RPA@r2SCAN run on B4PAsSb2 [Pmm2] finished: enthalpy of formation = 0.05 eV/atom
hybrid DFT (HSE06) run on Sc2NbB6 [P6/mmm] (remark: doubtful: it includes the strain energy of another functional's geometry) finished: enthalpy of formation = -0.98 eV/atom
DFT (r2SCAN) run on Pd5GaAs [P4/mmm] finished: enthalpy of formation = -0.50 eV/atom
r2SCAN+rVV10 run on NH4MgPO4·6H2O [Pmn2_1] finished: enthalpy of formation = -1.33 eV/atom [measured: formation enthalpy -881 kcal/mol for Mg(NH4)PO4(H2O)6]
DFT (r2SCAN) run on YInO3 [P63cm] finished: enthalpy of formation = -2.86 eV/atom
DFT (r2SCAN) run on BaCu2NbN3 [P21/c], no spin finished: enthalpy of formation = -0.59 eV/atom
DFT (r2SCAN) run on LaPd2H3 [Cc] finished: enthalpy of formation = -0.53 eV/atom
MS-B86bl run on Sr2PtZn [Amm2] finished: enthalpy of formation = -0.51 eV/atom
DFT (r2SCAN) run on Gd2Si0.125Ge0.875O5 [P2_1/c], randomly substituted solid solution finished: enthalpy of formation = -3.15 eV/atom
DFT (r2SCAN) run on Y3GeS2 [C2/c] finished: enthalpy of formation = -1.97 eV/atom
PET-OMat-S (machine-learned potential) run on GdYIn2Al4 [P4/mmm], 2 + 2 superlattice finished: enthalpy of formation = -0.38 eV/atom
DFT (r2SCAN) run on CoPd2Al8 [C2/m] finished: enthalpy of formation = -0.44 eV/atom
DFT (r2SCAN) run on Cu4Ge [I4/m] finished: enthalpy of formation = 0.02 eV/atom
DFT (r2SCAN) run on ZrTi2AgIn2 [I4/mmm] finished: enthalpy of formation = -0.18 eV/atom
DFT (r2SCAN) run on Cr1.25W3.75Si3 [I4/mcm], random alloy finished: enthalpy of formation = -0.17 eV/atom
DFT (r2SCAN) run on Zr2PtPd [P2_1/m] finished: enthalpy of formation = -0.98 eV/atom
DFT (LDA) run on ScSb3Se4Te2 [Cm] (remark: doubtful: it includes the strain energy of another functional's geometry) finished: enthalpy of formation = -0.52 eV/atom
DFT (PBEsol) run on Ti2RuNiSb2 [I-42d] finished: enthalpy of formation = -0.63 eV/atom
r2SCAN+rVV10 run on SrLa2As2 [P4/mbm] finished: enthalpy of formation = -1.39 eV/atom
DFT (r2SCAN) run on GdRh [Pm-3m] finished: enthalpy of formation = -0.76 eV/atom [measured: formation enthalpy -140 kJ/mol, or -0.75 eV per atom (by direct synthesis calorimetry)]
DFT (PBEsol) run on Pd3MgCu2 [P-3m1] finished: enthalpy of formation = -0.18 eV/atom
DFT (r2SCAN) run on MgPdIr2O6 [Cmmm] finished: enthalpy of formation = -1.19 eV/atom
DFT (LDA) run on α-TiAu finished: enthalpy of formation = -0.50 eV/atom
vdW-DF3-opt2 run on Cd4SSeTe2 [I-42m] finished: enthalpy of formation = -0.48 eV/atom